## RbEuPO4 (Pnma, 28 atoms per cell, diffraction)
Lab-measured results
volume of the unit cell: 413 Å³

## K2O (anti-fluorite, Fm-3m, Z = 4, 298 K)
Lab-measured results
volume of the unit cell: 268.3 Å³